At the r2SCAN+rVV10 level, YAuTe2 in Pmn2_1 shows a calculated density of 7.64 g/cm³, a decomposition energy ΔE_d (compound minus competing phases) of 22 meV per atom and a cohesive energy of 4.34 eV/atom.

According to PBE, the (010) surface of BaPd in Cmcm has a surface energy γ of 0.28 J/m2.

Measurements on BaTiO3 (P4mm) find an electron mass of 6.5 m_e. At the r2SCAN level, rhombohedral BaTiO3 in R3m shows an effective mass of electrons of 0.95 m₀.

According to derived from HSE06 and from r2SCAN's bands fitted to HSE06's (with spin-orbit coupling), InTiTaO6 in Pc (temperature: 300, bands: hse06, carriers: holes, doping: 19) has a calculated band gap with SOC of 4.15 eV.

According to r2SCAN, Dy2Pd2Cd in P4/mbm has a calculated density of 9.96 g/cm³, a decomposition energy ΔE_d (compound minus competing phases) of -16 meV per atom and a DOS at the Fermi level of 0.67 per eV per atom.

At the r2SCAN+U level, Li2CoO2F in Cm shows a V/N of 8.1 Å^3/atom.

At the r2SCAN+rVV10 level, NaSrPo3 in Cmcm shows a width of the transparency window above the lowest plasmon of 0.00 eV, a width of the photon-energy range with indefinite permittivity of 2.16 eV, a CIELAB chroma of 46, a L* colour parameter of 80, a colour coordinate a* of -3 and a b* (yellowness/blueness) of 46.

At the LDA (VWN) level, NiB in Cmcm (+3% (001) biaxial strain) shows a density of states N(E) averaged over approximately E_F ± 0.2 eV of 0.302 states/eV per atom and an avg. Fermi velocity v_F of 4.331 10⁵ m/s.

Experimentally, SiAs2 (Pbam) has a formation enthalpy of -11.1 kJ/mol, or -0.03835 eV/atom (298 K, direct synthesis drop calorimetry). At the r2SCAN+rVV10 level, SiAs2 in P-3m1 shows an E_f of 0.16 eV/atom.

According to PBE, Na2LiHSe2 in R3m has a calculated density of 2.82 g/cm³, a decomposition energy ΔE_d (compound minus competing phases) of 58 meV per atom and a cohesive energy of 2.70 eV/atom.

At the r2SCAN level, HfWF3 in Pmmm shows a calculated density of 7.28 g/cm³, a decomposition energy ΔE_d (compound minus competing phases) of 1383 meV per atom, a cohesive energy of 5.09 eV/atom and a DOS at the Fermi level of 0.24 per eV per atom.

According to r2SCAN+U, Fr3CoO3(O2) in Ima2 has a V/N of 28.1 Å^3/atom.